First-principles data

Compound; Symmetry; Theory; Heat of formation [eV/atom]; expt.
CaCoInSiV4; C2/m; r2SCAN; -0.36; -
CN2Nb3Ta3; P3m1; PBEsol; -0.84; -
barium zinc tungstate (Ba2ZnWO6); Fm-3m; LAK; -2.74; -
cubic BAs; F-43m; HSE06+D3; -0.14; -
C34H28N4; C2/m; r2SCAN+rVV10; 0.02; -
Ga6Sm; P4/nbm; r2SCAN; -0.38; -
Hf4N3; R3m; r2SCAN; -1.64; -
half-Heusler lithium zinc nitride; -; r2SCAN+rVV10; -0.42; formation enthalpy = -137 kJ/mol (powder, high-temperature oxide melt drop solution calorimetry)
CrCu5; Cmmm; PBEsol; 0.18; -
Cd6S2SeTe3; P3m1; r2SCAN+D3(BJ); -0.63; -
PScSe3; R-3; r2SCAN+rVV10; -0.92; -
BiO6PbSb; P-31c; r2SCAN; -1.29; -